α-CoSO4: calculated and measured properties

Néel temperature
- calculated, r2SCAN+U fit to orders, Monte Carlo: 18 K
- calculated, r2SCAN+U: 18 K
- measured: 15.5 K (α, CrVO4 type)

Heat capacity at 300 K
- calculated, r2SCAN+U, quasi-harmonic to first order, at constant pressure, with the electrons' part, if any: 98.4 J/(K mol CoSO4)
- measured: 103 J/(mol K) (heat capacity, 298.15 K, low-temperature calorimetry by Weller)
- measured: 103.6 J/(mol K) (heat capacity, powder, 298.15 K, adiabatic calorimetry)
- measured: 103.22 J/(mol K) (heat capacity, α, 298.15 K, low-temperature calorimetry)